DFT results

melt-quenched amorphous Ge$_{11.7}$Ti$_{10.1}$Nb$_{9.8}$O$_{68.3}$ by r²SCAN+rVV10 (remark: a learned potential made the glass) -> volumetric mass density 3.922 g/cm3, elastic modulus (E) 62.438 GPa, mean cationic coordination number ⟨CN⟩ 4.865, mean bond length 1.862 Å, energy of formation -2.559 eV atom⁻¹
KU$_{2}$O$_{6}$ (F-43m, No. 216) by r²SCAN+U shifted to the HSE06 gap -> long-wavelength refractive index 2.07, clamped-ion dielectric permittivity ε(∞) 4.28, index of refraction at 589 nm 2.14, Abbe value 21, direct-transition absorption onset at α = 1 × 10⁴ cm⁻¹ 4.43 eV, calculated absorption onset relative to the band gap 1.43 eV
Zn$_{4}$Ga$_{3}$B$_{3}$O$_{13}$ (P-43n, No. 218) by DFT (r2SCAN) -> net magnetic moment μ 0.00 μ_B/atom
zinc-blende GaN (F-43m) by PBE0 -> formation enthalpy -0.56 eV atom⁻¹ [experiment: GaN (P63mc): formation enthalpy = -100 kJ/mol]
CoFeP$_{2}$O$_{7}$ (P1, No. 1) by r²SCAN+U -> Weiss temperature θ$_{W}$ -4.7 K
Al2Sn2SeS3 (Fmm2) by DFT-PBEsol -> V/N 23.6 Å^3/atom
I41/amd WB(112) on I-4 Ni3P(100) by r²SCAN+rVV10 -> ideal work of separation 4.43 J m-2, shortest nearest-neighbour distance across the interface 1.98 Å, contact potential difference -0.00542 eV
cubic elpasolite Cs$_{2}$KEuCl$_{6}$ by r²SCAN+rVV10 shifted to the HSE06 gap -> direct-transition absorption onset at α = 10 × 10⁴ cm⁻¹ 4.49 eV, direct-transition absorption coefficient α(589 nm) 0.00 per μm, limiting efficiency of a 0.5-micrometre-thick solar cell based on the direct absorption spectrum 5.8 %